Calculated properties

With MVS, we obtain for chalcopyrite CuGaSe2 a median energy of optical transitions of 5.637 eV.

Calculations on hexagonal HfS2 [P6_3/mmc] with HSE06 with spin–orbit coupling yield a Seebeck coefficient S_a of the undoped material at 900 K of -373 uV/K and an intrinsic Seebeck coefficient along the c axis at 900 K of 405 uV/K.

With r2SCAN, we obtain for Mo4N3 [Imm2] a ρλ product along the least favorable axis of 22.0 ×10⁻¹⁶ Ω m².

With r2SCAN, we obtain for monoclinic Ca2CuIrO6 [C2/m] a modulus of rigidity of 34.4 GPa, an elastic modulus (E) of 93.4 GPa, a lateral contraction ratio ν of 0.36, a mass density of 6.05 g/cc, a bulk modulus under hydrostatic loading of 83.7 GPa and an A^U of 6.2.

Calculations on P-6m2 NbN(10-10) on Pa-3 RuS2(100) with r²SCAN+rVV10 yield a shortest film–substrate distance of 2.80 angstrom and an interface dipole potential step ΔV of 0.55 eV.

With r2SCAN, we obtain for trigonal RbNaCdF6 [P312] a wavenumber of the lowest-lying optical phonon at the Brillouin zone centre (negative if imaginary) of 37.10 cm^-1.

With r²SCAN with spin–orbit coupling, we obtain for monoclinic LaC2AtO6 [C2/c] an energy separation of the spin-split valence bands of 0.00 meV, a linear-in-k valence-band spin-splitting parameter of 0.00 eV Å, a SOC-induced conduction-band spin splitting of 0.00 meV and a conduction-band spin-splitting constant α of 0.00 eV Å.

Calculations on trigonal RbBiZnF6 [P-31c] with HSE06 yield a calculated band gap of 5.92 eV.

With r2SCAN, we obtain for triclinic AcCuIrO5 [P-1] a ΔE_f of -1.76 eV atom⁻¹.

With r2SCAN, we obtain for cubic MoIn4 [Im-3m] an average volume per atom of 25.7 Å³/atom.

Calculations on Ag2Ga [P-62m] with r2SCAN yield a mean Ag Bader volume of 17.5 Å^3 and a mean Ga Bader volume of 15.3 Å^3.

Calculations on rhombohedral LaBr2 [R3m] with vdW-DF-cx yield an average volume per atom of 32.8 Å³/atom. When LaBr2 (P63/mmc) is measured, the volume is 33.71 Å³/atom (diffraction).

With r2SCAN, we obtain for hexagonal Ba2Zn2As2O [P6_3/mmc] a Fröhlich α (electrons) of 0.348, an electron polaron binding energy of 10 meV, an e⁻ polaron eff. mass of 0.080 m0, a hole polaron coupling constant (Froehlich alpha) of 0.677, a polaron binding energy for holes of 20 meV and a m* (hole polaron) of 0.46 m0.

With r²SCAN+rVV10, we obtain for hexagonal Eu4OI6 [P6_3mc] a splitting between the top valence band and the next same-spin band of 0.00 eV and a ΔE to VB top of opposite spin of 2.67 eV.

With r2SCAN, we obtain for a substitutional bromine impurity at the iodine site (BrI) in a sheet of CdI2 (1/24 substitution) a lattice constant a of 4.276 angstrom, a height difference Δz between the highest and lowest atoms of 3.486 angstrom, a ⟨d_NN⟩ (dopant site, 3-fold coordination) of 2.842 angstrom and a relative variation of the area per atom of -0.529 %.

Calculations on cubic Cu2CoO4 [Fd-3m] with r²SCAN+U yield an electric field gradient asymmetry η at the oxygen nucleus of 0.00, a magnitude of e²qQ/h at the O site of 1.18 MHz and a frequency of the uppermost O NQR line of 0.355 MHz.

With r²SCAN+rVV10 shifted to the HSE06 gap, we obtain for C5H9NO2 [P212121] a refractive index along the a axis at 589 nm of 1.60, a b-axis refractive index at 589 nm of 1.61 and a refractive index n_c at 589 nm of 1.57.

Calculations on TeO2 [P212121] with r²SCAN+rVV10 yield a net spin moment of 0.00 μB per atom.

With r2SCAN, we obtain for Ta2Cr3Ga [R-3m] a bulk modulus of 235 GPa.

Calculations on hexagonal Hf5Si3 [P6_3/mcm] with PBEsol yield a modulus of rigidity of 93 GPa and an elastic modulus (E) of 232 GPa.

With r2SCAN, we obtain for tetragonal Ta3W4 [I4/mmm] a modulus of rigidity of 113 GPa, an elastic modulus (E) of 297 GPa, a lateral contraction ratio ν of 0.31, a mass density of 18.2 g/cc, a bulk modulus under hydrostatic loading of 264 GPa and an A^U of 0.03.

Calculations on orthorhombic ZnF2 [Pbcn] with r²SCAN+U yield a ΔE_f of -2.60 eV atom⁻¹. In experiments on ZnF2 (P42/mnm), the formation enthalpy is -764 kJ/mol, or -2.64 eV/atom (298 K, thermochemical tables).

Calculations on Ba2SrRuO6 [R-3] with r2SCAN (remark: not the ground state) yield a C44 of -8.16 GPa and a highest spin moment of any atom of 1.222 μ_B.

Calculations on HfCr2SiC4 [P3m1] with SevenNet-l3i5 (machine-learned potential) yield a ΔE_f of 0.12 eV atom⁻¹.